* Ni3Rh (space group P63/mmc): r2SCAN largest atomic moment 0.92 μB, magnetisation 0.87 T, size of the spin polarisation at Fermi level 81 %, lead of parallel spins over the best other order 63 meV per magnetic atom
* CuAu-ordered copper aluminum sulfide, N_S, in the growth that favours it most: r2SCAN with HSE06 band edges (remark: further charges may be stable) formation energy with Fermi level at valence band top (charge 0) 1.89 eV, formation energy with Fermi level at valence band top (charge -1) 2.72 eV
* AuGaSe2 (space group P-4m2), on the lattice of AgGaSe2: PBEsol (remark: without LO-TO splitting) top optical phonon 248 cm⁻¹
* Cd4SeTe5Zn2 (space group P3m1), +3% biaxial strain in the (0001) plane: Stillinger-Weber (force field) lowest optical phonon at the zone centre (negative if imaginary) 25.65 cm⁻¹
* BiO2 (bismuth tetroxide) (space group C2/c): r2SCAN energy above hull 0.0 meV/atom, cohesive energy 3.75 eV/atom, density 9.34 g/cm³, formation energy with spin-orbit coupling -0.942 eV/atom
* MoSe8Sn2W (space group P3m1): LDA density of states within about 0.4 eV of the Fermi level 0.259 states/eV per atom
* Cl4H8Si5 (space group I-4): r2SCAN+rVV10 vibrational free energy (50 K) 129 meV/atom, vibrational free energy (100 K) 126 meV/atom, vibrational free energy (200 K) 115 meV/atom, vibrational free energy (298 K) 99 meV/atom, vibrational free energy (600 K) 19 meV/atom, vibrational free energy (1000 K) -133 meV/atom
* CoCu2Sc8 (space group C2/m): r2SCAN energy of formation -0.2 eV per atom
* Y5SnBi4 (space group I4/m): r2SCAN+rVV10 shear modulus 29.6 GPa, Young's modulus 76.2 GPa, Poisson ratio 0.29, density 7.53 g/cm³, hydrostatic bulk modulus 60.2 GPa, universal anisotropy index 2.3
* LaAgOS (lanthanum silver oxysulfide) (space group P4/nmm), V_O: r2SCAN with HSE06 band edges (remark: further charges may be stable; The perfect crystal gains by a distortion that a defect or a carrier set off in another calculation, so it is probably unstable at 0 K, and these numbers are for the undistorted form) unpaired electrons (charge +2) 0.00, unpaired electrons (charge +1) 1
* Cs2PdBr4Cl2 (space group I4/mmm): r2SCAN+rVV10 hole mass (in the ab plane) 0.81 m_e
* O8P2PbV (space group C2/m): r2SCAN+U electron density of states mass 12 m_e, effective density of conduction states at 300 K 9.9e+20 per cm³, distance to the next conduction band of its spin 0.07 eV, hole mass 8.0 m_e, hole density of states mass 14 m_e, effective density of valence states at 300 K 1.3e+21 per cm³
* BeCN2 (space group I-42d), P_N: r2SCAN with HSE06 band edges (remark: further charges may be stable) zero phonon line (hole capture at charge -2) 3.68 eV, relaxation energy (hole capture at charge -2) 0.70 eV, mean phonon energy (hole capture at charge -2) 96 meV, emission peak if radiative (hole capture at charge -2) 2.99 eV
* CaSbAsO6 (space group P-31c): r2SCAN (remark: without LO-TO splitting) top optical phonon 731 cm⁻¹
* Ba2S4SrY (space group P2/m): r2SCAN+rVV10 elastic constant (C46) 17.5 GPa
* cubic B7ClCr3O13 boracite: r2SCAN+U highest phonon frequency 1284 cm-1, mean phonon frequency 615 cm-1, Debye temperature of the mean phonon frequency 1180 K, widest phonon gap 12 cm-1, zero point energy 114.4 meV/atom, isochoric specific heat at 298 K 0.680 J/(g K)
* BaSiF6 (barium silicofluoride) (space group R-3m): r2SCAN (remark: has imaginary modes) electronic permittivity 2.16, ionic permittivity 5.16, refractive index 1.47, birefringence 0.025, reflectance below the gap 0.036, electronic polarisability 6.96 Å³ per formula unit
* Ga2Ir7Y3 (space group R-3m): r2SCAN shear modulus 90.4 GPa, Young's modulus 237 GPa, Poisson ratio 0.31, density 13.9 g/cm³, hydrostatic bulk modulus 207 GPa, universal anisotropy index 0.30
* Mg2PdNi (space group P4/mmm), Al substituting for Mg, 1 in 16: r2SCAN+SOC density of states within about 0.4 eV of the Fermi level 0.370 states/eV per atom
* Cl6CoMnNa (space group C2/c): r2SCAN+U quadrupole coupling size (Co) 78.4 MHz, highest NQR line (Co) 15.8 MHz, field gradient Vzz (Mn) -4.12 ×10²¹ V/m², field gradient's asymmetry (Mn) 0.04, quadrupole coupling size (Mn) 32.9 MHz, highest NQR line (Mn) 9.86 MHz
* As4B4InN (space group R3m), +2.4% biaxial strain in the (10-10) plane, other dimensions held: r2SCAN energy relative to the unstrained cell 16.91 meV/atom, mean in-plane stress, positive in tension 7.501 GPa
* Cl9Cs3In2 (space group R-3c), at 300 K: r2SCAN+rVV10 frequency below which heat is carried (50%) 25 cm-1, frequency below which heat is carried (90%) 61 cm-1
* AsGaInP (space group P-4m2), -0.75% uniaxial strain along [001]: r2SCAN-L energy relative to the unstrained cell 0.786 meV/atom, uniaxial stress, positive in tension -0.581 GPa
* Li3TaO4 (space group P2/c): r2SCAN field gradient Vzz (Ta) 4.51 ×10²¹ V/m², field gradient's asymmetry (Ta) 0.95, quadrupole coupling size (Ta) 345 MHz, highest NQR line (Ta) 66.9 MHz
* Ca2PdGa6 (space group C2/m): r2SCAN colour CIELAB (L*) 84, colour CIELAB (a*) -1, colour CIELAB (b*) 2, colour CIELAB (C*) 2
* CaF2 (calcium fluoride) (space group P42/mnm): r2SCAN volume 16 Å³ per atom [measured: CaF2 (Fm-3m): volume = 13.59 Å³/atom (298 K, diffraction)]
* OSe2Sr3 (space group C2/c): r2SCAN+rVV10 volume 27 Å³ per atom
* Sr2BiGaO5 (space group Cmc21): r2SCAN electrons per atom (filled shells, Bi 6s) 1.8, band centre from the valence band top (filled shells, Bi 6s) -8.41 eV, electrons per atom (filled shells, Bi 6p) 1.4, band centre from the valence band top (filled shells, Bi 6p) -3.68 eV, electrons per atom (filled shells, Ga 4s) 0.5, band centre from the valence band top (filled shells, Ga 4s) -5.90 eV
* Ag3P11 (space group Cm), (021) slab: r2SCAN (remark: may be polar) surface energy 0.5 J/m²
* Y3TaO7 (space group C2221): r2SCAN density 6.35 g/cm³, energy above competing phases -12 meV/atom, cohesive energy 7.37 eV/atom
* RhS6Sc3 (space group R-3): r2SCAN mean Bader basin volume (Sc) 10.0 Å³, mean Bader basin volume (Rh) 14.0 Å³, mean Bader basin volume (S) 25.6 Å³
* MgSeSn (space group P-3m1): r2SCAN+rVV10 net moment 0.0 μB per atom